First electron affinity
- scandium: 17 kJ/mol
- krypton: no stable anion
- astatine: 233 kJ/mol
- platinum: 205 kJ/mol
- nitrogen: no stable anion
- selenium: 195 kJ/mol
- xenon: no stable anion
- mercury: no stable anion
- uranium: 30 kJ/mol
- vanadium: 51 kJ/mol